1. Mg5Rh4Pd (space group P4/mmm): r2SCAN colour CIELAB (L*) 81, colour CIELAB (a*) 1, colour CIELAB (b*) 5, colour CIELAB (C*) 5
2. C6O10N10F2 (space group P2_1/c, no. 14): r2SCAN+rVV10 bulk modulus 13 GPa
3. Cu3Ni4ZrO12 (space group Im-3, no. 204): r2SCAN+U absorption of a small sphere in water (400 to 700 nm) 18 μm²/μm³, absorption of a small sphere in water (700 to 1350 nm) 17 μm²/μm³
4. Ba2HgBi2 (space group Cmc2_1, no. 36): r2SCAN+rVV10 computed band gap 0.00 eV
5. NbWSi2C4 (space group P3m1): SG4 energy of formation 0.14 eV per atom
6. PbSb2O6 (space group Pmma, no. 51): r2SCAN volume 13.6 Å³ per atom [experiment: PbSb2O6 (P-31m): volume = 14.54 Å³/atom (diffraction)]
7. C9H10ClFO2S (space group P-1): r2SCAN+rVV10 mean electron mass 3.70 electron masses
8. VSe (space group P6_3/mmc, no. 194): r2SCAN and HSE06 highest polar longitudinal frequency 274 cm-1
9. CsCuUSe3 (space group Cmcm, no. 63): r2SCAN+rVV10 electrons per atom (filled shells, Cs 5p) 6.0, band centre from the valence band top (filled shells, Cs 5p) -8.75 eV, electrons per atom (filled shells, Cu 3d) 9.7, band centre from the valence band top (filled shells, Cu 3d) -2.28 eV, electrons per atom (filled shells, U 6d) 2.4, electrons per atom (filled shells, U 5f) 2.9
10. HfZr5C (space group Cm, no. 8): PBEsol density of states within about 0.4 eV of the Fermi level 0.996 states/eV per atom, shear modulus (Hill average) 51.91 GPa, Young's modulus (Hill average) 134.6 GPa, highest zone-centre vibration of the computed cell 562.2 cm⁻¹, energy of mixing from Hf6C and Zr6C in the P-31m structure 0.440 meV/atom, Poisson's ratio (Hill average) 0.296
11. ZrTeHBr (space group R3m, no. 160): LDA lowest optical phonon at the zone centre (negative if imaginary) 113.0 cm⁻¹
12. SbAs3Te6 (space group P2_1/m, no. 11), Vac_Te defect, site 2e at 0.57 0.25 0.9: DD-RSH-CAM (remark: further charges may be stable) transition level above valence band (+2/0) 0.48 eV, transition level below conduction band (+2/0) 0.07 eV